| Compound | Space group | Functional | Volume [Å³/atom] | observed |
|---|---|---|---|---|
| Nb1 Ru1 Si1 | #62 | PBEsol | 14.5 | - |
| Ca1 Cl2 O4 | #68 | r²SCAN+rVV10 | 14.0 | volume 14.84 Å³/atom (293 K, diffraction) |
| Mn2AuSe4 | C2/m | r2SCAN | 24.3 | - |
| Ti3N2O | C2/m | HSE12s | 9.4 | - |
| Al1 Fe1 Ru2 | #225 | r2SCAN | 13.1 | - |
| B1 Li2 Rh2 | #127 | r2SCAN | 12.9 | - |
| Al2 Ni1 V1 | #123 | r2SCAN | 13.3 | - |
| Ba1 Rh2 Zn2 | #139 | r2SCAN | 20.3 | - |